DFT results

cubic K2SnBr6 (Fm-3m), on the lattice of K2SeBr6
functional: DFT-PBE
remark: doubtful
hole effective mass (harmonic mean over directions): 1.161 mₑ

Th2Mo2C3 (C2/m)
functional: DFT-PBEsol
direction-averaged CLTE (PBEsol, full QHA, T = 300 K): 4.7 ppm/K
PBEsol percentage of the other modes' thermal expansion cancelled at 300 K by phonons that stiffen on expansion: 0.0 %

rhombohedral InSbSi2Se6 (R3, No. 146)
functional: rev-vdW-DF2
calculated electronic band gap of an unsupported layer: 1.13 eV

monoclinic calcium metavanadate (CaV2O6) (C2/m, No. 12)
functional: r2SCAN+rVV10
average volume per atom: 13.4 Å3/atom

rock-salt sodium bromide (Fm-3m, No. 225)
functional: DFT-r2SCAN
G-modulus: 14 GPa
tensile modulus: 34 GPa
measured: shear modulus 11.6 GPa, Young's modulus 28 GPa (cubic, polycrystal, 293 K)

tetragonal TiSiC2 (P-4m2, No. 115)
functional: PET-OMAD-S (machine-learned potential)
average volume per atom: 11.7 Å3/atom

cubic perovskite CsHgF3
functional: DFT-r2SCAN
remark: doubtful
hole effective mass (harmonic mean over directions): 0.861 mₑ

rhombohedral ScInN2 (R3m, No. 160), ε_[11-20] = +1.5%, uniaxial
functional: DFT-PBE
average volume per atom: 15.4 Å3/atom

trigonal Bi3CuTe4Br2 (P31m, No. 157)
functional: r2SCAN+rVV10
average volume per atom: 34.1 Å3/atom

trigonal NbSiS4 (P-3m1, No. 164)
functional: DFT-r2SCAN
magnetic moment per atom: 0.00 μ_B/atom

BiSbSe3, sheet, two layers, turned 180°, Se over Bi
functional: DFT-r2SCAN
remark: doubtful: it includes the strain energy of another functional's geometry
interlayer binding energy of the bilayer: 0.031 J/m^2

orthorhombic AlB2N3 (Imm2, No. 44)
functional: LAK
remark: doubtful: it includes the strain energy of another functional's geometry
enthalpy of formation: -1.14 eV per atom

orthorhombic NaZr2NbN4 (Cmmm, No. 65)
functional: DFT-r2SCAN
mass per unit volume: 6.29 g cm⁻³
cohesion energy: 6.25 eV per atom
density of states at the Fermi level: 0.25 per eV per atom

Li3Zn4Fe3O10 (Pm)
functional: r2SCAN+U
largest atom-resolved magnetic moment: 3.73 μB
net magnetization: 0.00 T
min(E_non-FM) − E_FM: -192 meV per magnetic atom

trigonal Sb2SeI (P-3m1, No. 164)
functional: rev-vdW-DF2
enthalpy of formation: -0.22 eV per atom

tetragonal TiTaRu2 (P4/mmm, No. 123)
functional: PW91
remark: doubtful: it includes the strain energy of another functional's geometry
enthalpy of formation: -0.54 eV per atom

orthorhombic BeSiO3 (Pbcm, No. 57)
functional: DFT-r2SCAN
enthalpy of formation: -2.99 eV per atom

hexagonal Rb2Pt (P63/mmc, No. 194)
functional: r2SCAN+rVV10
mass per unit volume: 6.28 g cm⁻³
cohesion energy: 2.56 eV per atom

rhombohedral nickel trihydroxide (Ni(OH)3) (R3, No. 146), compare: mixture
functional: DFT-PBEsol
volume calculated with the PBEsol functional: 6.66 Å3/atom
E_f (PBEsol): -0.966 eV per atom
highest PBEsol on-site magnetic moment: 1.00 μB
measured: Ni(OH)3 (phase not stated): formation enthalpy -678.8 kJ/mol (298 K)

cubic BST50 (BaSrTi2O6) (Fm-3m, No. 225)
functional: DFT-r2SCAN
magnetic moment per atom: 0.00 μ_B/atom

hexagonal ReB2 (P63/mmc), (10-10) surface
functional: r2SCAN+rVV10
vacuum work function: 4.82 eV

orthorhombic Be2ThB2O7 (Pmn21, No. 31)
functional: r2SCAN, of the electrons alone, at long wavelengths
n: 1.957
birefringence magnitude: 0.052

orthorhombic HfTi3O8 (Cmmm, No. 65)
functional: DFT-PBE
calculated energy band gap: 1.89 eV

beta-cristobalite silicon dioxide (I-42d, No. 122)
functional: HSE06@PBE
calculated energy band gap: 7.72 eV
measured: SiO2 (phase not stated): band gap 9.0 eV (300 K)